DFT results

| Crystal | Symmetry | Theory | Remark | Result | expt. |
|---|---|---|---|---|---|
| TiNbVMoC4 | P3m1 | r2SCAN | - | largest atomic moment 0.31 μB; magnetisation 0.04 T; size of the spin polarisation at Fermi level 20 %; lead of parallel spins over the best other order 0.0 meV per magnetic atom | - |
| AlV2 | I4/mmm | r2SCAN | - | largest atomic moment 0.68 μB; magnetisation 0.00 T; size of the spin polarisation at Fermi level 0.0 %; lead of parallel spins over the best other order -2 meV per magnetic atom | - |
| Rb2NiScF6 | I4/mmm | r²SCAN+U | the magnetic order is undecided | largest atomic moment 0.98 μB; magnetisation 0.00 T; lead of parallel spins over the best other order 0.0 meV per magnetic atom | - |
| AlAs2MnNa | Pmm2 | r2SCAN | - | largest atomic moment 3.88 μB; magnetisation 0.00 T; lead of parallel spins over the best other order -248.3 meV per magnetic atom | - |
| BaNi2V2O8 (barium nickel vanadate) | R-3 | r2SCAN | - | largest atomic moment 1.60 μB; magnetisation 0.00 T; lead of parallel spins over the best other order -45 meV per magnetic atom | ordered moment 1.55 μB (for Ni, 8 K, neutron powder diffraction) |
| BaCoGe2O6 | I4/m | r²SCAN+U | - | largest atomic moment 2.53 μB; magnetisation 0.00 T; lead of parallel spins over the best other order -1 meV per magnetic atom | - |
| As8Ba4Cr3Ni5 | C2 | r2SCAN | - | largest atomic moment 2.79 μB; magnetisation 0.00 T; size of the spin polarisation at Fermi level 0.0 %; lead of parallel spins over the best other order -5 meV per magnetic atom | - |
| Cl7Cr3K4O6 | P-1 | r2SCAN | - | largest atomic moment 2.34 μB; magnetisation 0.07 T; lead of parallel spins over the best other order 0.0 meV per magnetic atom | - |
| Cl5Co2HK2 | Pmm2 | r²SCAN+U+rVV10 | - | largest atomic moment 2.29 μB; magnetisation 0.00 T; lead of parallel spins over the best other order -121 meV per magnetic atom | - |
| VO (vanadium monoxide) | Cm | r²SCAN+U | - | largest atomic moment 2.16 μB; magnetisation 0.00 T; lead of parallel spins over the best other order -429 meV per magnetic atom | - |
| CrNiO8Os2 | Cmmm | r2SCAN | - | largest atomic moment 2.25 μB; magnetisation 0.25 T; size of the spin polarisation at Fermi level 1 %; lead of parallel spins over the best other order -20 meV per magnetic atom | - |
| Au2Si2U | I4/mmm | r2SCAN | - | largest atomic moment 2.59 μB; size of the spin polarisation at Fermi level 34 % | ordered moment 0.9 μB (tetragonal ThCr2Si2 type, single crystal, for U, 2 K, single-crystal neutron diffraction with bulk magnetization) |
| Ba2O4Pd | I4/mmm | r2SCAN | the magnetic order is undecided | largest atomic moment 0.09 μB; magnetisation 0.02 T; size of the spin polarisation at Fermi level 5 %; lead of parallel spins over the best other order 0.0 meV per magnetic atom | - |
| Cr2O6U | P-31m | r2SCAN | - | largest atomic moment 2.29 μB; magnetisation 0.00 T; lead of parallel spins over the best other order -50 meV per magnetic atom | - |
| Cl20Cs10Cu9 | P-1 | r2SCAN | the magnetic order is undecided | largest atomic moment 0.36 μB; magnetisation 0.00 T | - |
| Fe6Ga6Hf | Immm | r2SCAN | - | largest atomic moment 2.53 μB; magnetisation 0.90 T; size of the spin polarisation at Fermi level 42 %; lead of parallel spins over the best other order 28 meV per magnetic atom | - |
| BrI5Sc3 | P3m1 | r²SCAN+rVV10 | the magnetic order is undecided | largest atomic moment 0.64 μB; magnetisation 0.08 T; size of the spin polarisation at Fermi level 38 %; lead of parallel spins over the best other order 2 meV per magnetic atom | - |
| GdMg5Pt2 | Immm | r2SCAN | - | largest atomic moment 7.11 μB; magnetisation 0.00 T; size of the spin polarisation at Fermi level 0.0 %; lead of parallel spins over the best other order -9 meV per magnetic atom | - |
| Co2PtTi | P4/mmm | r2SCAN | - | largest atomic moment 1.44 μB; magnetisation 0.42 T; size of the spin polarisation at Fermi level 90 % | - |
| B4Ca2Co3Ru3 | Imm2 | r2SCAN | - | largest atomic moment 0.21 μB; magnetisation 0.06 T; size of the spin polarisation at Fermi level 19 %; lead of parallel spins over the best other order 1 meV per magnetic atom | - |
| Cs2HNiO5P | Cc | r2SCAN | the magnetic order is undecided | largest atomic moment 1.63 μB; magnetisation 0.13 T; lead of parallel spins over the best other order 0.0 meV per magnetic atom | - |
| dorallcharite (Fe3H6O14S2Tl) | - | r2SCAN | the magnetic order is undecided | largest atomic moment 3.95 μB; magnetisation 0.21 T; lead of parallel spins over the best other order -97 meV per magnetic atom | - |
| YbFe4Al8 | I4/mmm | r2SCAN | - | largest atomic moment 2.04 μB; magnetisation 0.46 T; size of the spin polarisation at Fermi level 44 %; lead of parallel spins over the best other order 17 meV per magnetic atom | - |
| CoGa2Mn7 | Pmn21 | r2SCAN | - | largest atomic moment 3.79 μB; magnetisation 0.00 T; size of the spin polarisation at Fermi level 0.0 %; lead of parallel spins over the best other order -112 meV per magnetic atom | - |